Simulation summary

crystal & symmetry & system & functional & volume [Å3/atom] & experimental value \\
\hline
AcBrCl$_2$ & Pm, #6 & - & r2SCAN+rVV10 & 30.0 & - \\
Tl$_4$SiC$_4$ & P6$_3$mc, #186 & - & r²SCAN & 17.4 & - \\
NbCo2NiSi5 & P3m1 & +0.5% uniaxial strain along [1-100] & PBEsol & 13.4 & - \\
KMgAlH6 & P-31c & - & r2SCANh & 13.1 & - \\
Al3BN2As2 & Cm & - & SG4 & 13.8 & - \\
Sr$_3$Ag$_2$As$_3$ & Immm, #71 & - & r²SCAN & 27.1 & - \\
CsRbCdZn2O4 & Cm & - & HSE06 & 17.1 & - \\
Li$_3$OsBr$_8$ & C222, #21 & - & r2SCAN+rVV10 & 25.6 & - \\
CuNiPdO$_4$ & Imma, #74 & - & r2SCAN+U & 10.6 & - \\
orthorhombic yttrium indium oxide & - & (001) plane strained biaxially by +1.5% & r2SCAN+D3(BJ)-ATM & 13.0 & unstrained YInO3 (P63cm): volume = 13.86 Å³/atom (diffraction) \\
TiV6Ga & Amm2 & - & PBEsol & 13.5 & - \\
Fr$_2$RbH$_3$ & I4/mmm, #139 & - & r2SCAN+D3(BJ)-ATM & 31.3 & - \\